With r²SCAN+rVV10, we obtain for ClCr2CuSe3 [R-3m, rhombohedral] a ferromagnetic stabilization energy at fixed geometry of 13.1 meV per magnetic atom, a shift in FM stabilisation energy relative to antiparallel order for each 1% of volume expansion of 0.42 meV per magnetic atom, a (V_↑↑ − V_↑↓)/V_↑↓ of 0.21 % and a local moment size ratio m_FM/m_AFM of 1.02.
Measurements on CoO2Pt (R-3m) find a band gap of 0 eV (delafossite 3R, metallic, no gap). With DFT-PBE, we obtain for delafossite CoO2Pt a calculated band gap of 0.00 eV.
Calculations on N8Pb2Si5 [Pmn2_1, orthorhombic] with DFT-r2SCAN yield an average volume per atom of 12.3 Å³ per atom.
With r²SCAN+rVV10, we obtain for CsFHfO2 [Pmma, orthorhombic] a density of 7.77 g/cm3, a decomposition energy ΔE_d (compound minus competing phases) of 134 meV atom⁻¹ and a cohesive energy of the solid of 6.16 eV atom⁻¹.
With r²SCAN+D4, we obtain for P3N5H4Br6 [P1] a calculated band gap of 2.85 eV.
In the lab, CsSnCl3 (monoclinic, P21/c) shows a density of 3.46 g/cm³ (single crystal, X-ray density). Calculations on CsSnCl3 [R-3] with DFT-PBE yield a density of 2.74 g/cm3, a decomposition energy ΔE_d (compound minus competing phases) of 18 meV atom⁻¹ and a cohesive energy of the solid of 3.12 eV atom⁻¹.
With DFT-HSE06, we obtain for Br2CsIPb [P4/mmm, tetragonal] a calculated smallest direct gap of 1.86 eV.
With r²SCAN+U, we obtain for 9R hexagonal perovskite CoCsF3 a density of 4.96 g/cm3 and a decomposition energy ΔE_d (compound minus competing phases) of -10 meV atom⁻¹.
Calculations on Fe3Ni2Y [P6/mmm, hexagonal] with DFT-PBE yield a net magnetization of 1.30 μB per atom.
Calculations on Al2Fe4SiW [P4/mmm, tetragonal] with DFT-r2SCAN yield an average volume per atom of 11.4 Å³ per atom.
With DFT-r2SCAN, we obtain for Sr2NiSi [P63/mmc] a net magnetization of 0.00 μB per atom.
Calculations on cubic LiSbZn with HSE06, of the electrons alone, at long wavelengths yield a double refraction of 0.000 and an optical index n of 3.430.